Computed values

According to PBEsol+U+V (U and V by linear response), triiron tetrasulfide (space group I-42m, No. 121) (element: Fe) has a highest PBEsol+U+V on-site magnetic moment of 3.65 μ_B.

According to DFT (PBE), CrHSeS (space group I41md) has a V/N of 17.8 Å³/atom.

According to r²SCAN with independent particles and HSE06's gap, where absorption reaches 1 per μm, NaBr2(ClO2) (space group C2, No. 5) (gap: HSE06, wavelength: 589, thickness: 500) (remark: by direct transitions alone, 0.02 eV above the indirect gap) has a photon energy at α = 1 × 10⁴ cm⁻¹ of 2.73 eV.

At the PET-OMat-S (machine-learned potential) level, In2GaAsSb2 (space group P3m1) (+2% uniaxial strain along [1-100], other dimensions held) shows a frequency of the lowest Γ-point optical mode (negative values denote imaginary frequencies) of 31.98 cm^-1.

According to r2SCAN meta-GGA, LaNi2Al5 (space group Immm, No. 71) has a calculated density of 4.78 g/cm^3, an energy relative to competing phases of -33 meV atom⁻¹, a cohesion energy of 4.54 eV per atom and a density of states at the Fermi level of 0.31 per eV per atom.

At the DFT (PBEsol) level, Hf2NbCN2 (space group P-3m1) shows a density of electronic states g(E) within roughly 0.2 eV on either side of the Fermi level of 0.311 states/eV per atom, a Hill shear modulus of 185.9 GPa, an E_Hill of 458.8 GPa, an elastic tensor component C11 of 523.2 GPa, an elastic tensor component C12 of 146.5 GPa and an elastic tensor component C13 of 191.0 GPa.

According to r2SCAN meta-GGA, OsPd6Pt9P2 (space group C2/m, No. 12) has a ΔH_f of -0.17 eV per atom.

According to r2SCAN meta-GGA, Ru2P (space group Fm-3m) has a theoretical electronic band gap of 0.00 eV.

According to r²SCAN+rVV10, harmonic, cubic perovskite KPaO3 (element: K) has a min ω_opt(Γ) (r2SCAN, < 0 if imaginary) of 110 cm^-1, a highest Γ-point phonon frequency without LO-TO splitting (r2SCAN) of 455 cm^-1, a lowest cell-doubling phonon frequency (r2SCAN, negative if imaginary) of -62 cm^-1, a frequency of the most unstable phonon mode from r2SCAN (negative, or 0 if all modes are stable) of -62 cm^-1, a max. phonon freq. (r2SCAN) of 835 cm^-1 and a r2SCAN octahedral tilt mode frequency (negative if imaginary) of -62 cm^-1.

According to vdW-DF-cx, bismuth antimonide (space group P4/mmm, No. 123) has a calculated density of 8.73 g/cm^3 and a density of states at the Fermi level of 0.531 per eV per atom. In experiments on BiSb (R-3m), the density is 8.392 g/cm³ (284.15 K, specific gravity of Bi-Sb alloy).

At the DFT (PBEsol) level, antifluorite dirubidium sulfide (at p = 4 GPa) shows a frequency of the lowest Γ-point optical mode (negative values denote imaginary frequencies) of 101.9 cm^-1, an average high-frequency dielectric constant of 3.413, a long-wavelength refractive index n_∞ averaged over polarisation directions of 1.847 and a n_e − n_o of 0.000.

According to DFT (PBEsol), CrB-type niobium monoboride (+0.5% uniaxial deformation along [010]) has a room-temperature resistivity of 9.1 uOhm cm. Experimentally, unstrained NbB (Cmcm) has a resistivity of 64.5 μΩ cm (293 K, compiled value from a 1956 measurement).

At the DFT (PBE) level, HoAl3 (space group P63/mmc, No. 194) shows a bulk modulus B_0 of 74 GPa.

At the HSE06 hybrid DFT level, NaVWO6 (space group Cm, No. 8) shows a theoretical electronic band gap of 4.49 eV.

According to r²SCAN+rVV10, caesium metaarsenite (space group Cc, No. 9) has a theoretical electronic band gap of 3.32 eV.

At the r²SCAN+rVV10 level, ordered Ac2Te2.5S0.5 (space group P21/m, No. 11) shows a V/N of 35.7 Å³/atom.

According to PBEsol with the coupling to phonons, YbPtSn (space group P-62m, No. 189) has an electronic heat capacity coefficient γ_el of 8.59 mJ/(mol K²).

According to r²SCAN+rVV10, Li3BaCu2Si2 (space group R-3m, No. 166) has a V/N of 18.7 Å³/atom.

At the HSE06 hybrid DFT level, strontium gallium sulfide (space group I-4, No. 82) shows a theoretical electronic band gap of 4.00 eV. In experiments on SrGa2S4 (orthorhombic, Fddd), the band gap is 4.4 eV.

According to r2SCAN meta-GGA, SrBe2WO6 (space group I41/a, No. 88) has a V/N of 12.0 Å³/atom.

At the r2SCAN meta-GGA level, Cu2Th3P2O4 (space group I4/mmm, No. 139) shows a V/N of 15.4 Å³/atom.

According to revPBE, TiTaC (space group P3m1, No. 156) (keeping the TiWC lattice) has a density of electronic states g(E) within roughly 0.2 eV on either side of the Fermi level of 0.880 states/eV per atom and a mean Fermi velocity ⟨v_F⟩ of 2.891 10⁵ m/s.

At the r²SCAN+U fit to orders level, Rb2MnCl4 (space group I4/mmm) shows a magnon bandwidth from energy mapping of 11 meV, a Curie–Weiss temperature Θ_CW from exchange parameters fitted to magnetic orderings of -119 K, a magnon speed from a fit to the energies of magnetic configurations of 6.1 km s⁻¹ and a mean-field T_N from exchange constants fitted to magnetic orderings of 110 K.

According to r2SCAN meta-GGA, LuNiP (space group P63/mmc, No. 194) has a calculated density of 9.24 g/cm^3, an energy relative to competing phases of 10 meV atom⁻¹, a cohesion energy of 5.40 eV per atom and a density of states at the Fermi level of 0.45 per eV per atom.

At the DFT (PBE) level, CrB-type molybdenum monoboride shows a ΔH_f of -0.50 eV per atom. Experiment gives MoB (phase not stated) a formation enthalpy of -21 kcal/mol, or -0.455 eV/atom (298 K).

At the DFT (PBEsol) level, ZnPt (space group Pm-3m, No. 221) shows a V/N of 13.9 Å³/atom. In experiments on ZnPt (P4/mmm), the volume is 14.40 Å³/atom (diffraction).

According to r²SCAN+rVV10, CaTeBrF (space group P2221) has a calculated density of 3.97 g/cm^3, an energy relative to competing phases of 78 meV atom⁻¹ and a cohesion energy of 4.20 eV per atom.

At the r2SCAN meta-GGA level, Sn4C3Ge (space group R3m, No. 160) shows a density of electronic states g(E) within roughly 0.4 eV on either side of the Fermi level of 0.130 states/eV per atom.

At the r2SCAN meta-GGA level, Fe2WSi (space group Fm-3m) shows a maximum local magnetic moment of 1.50 μ_B, a saturation magnetization of 0.00 T, an abs(P(E_F)) of 0.0 % and an energy of the lowest non-ferromagnetic order relative to the ferromagnetic state of -26 meV per magnetic atom.

According to r2SCAN meta-GGA, NaLiV2O6 (space group C2/c) has a V/N of 13.3 Å³/atom. Experiment gives it a volume of 13.27 Å³/atom (diffraction).

According to r2SCAN meta-GGA, potassium osmate(VI) (space group I4/mmm, No. 139) (remark: the magnetic order is undecided) has a net magnetization of 0.18 μB per atom.

According to VASP (PBEsol with hybrid band edges), P-doped MoS2 (10^17.85 cm⁻³) grown at 635 °C with an anion share of 0.65 has a decimal logarithm of the hole number density per cubic centimetre of 16.37, a log₁₀ of the solute saturation concentration in cm⁻³ of 16.97 and a chemical potential excess over saturation of 0.275 eV.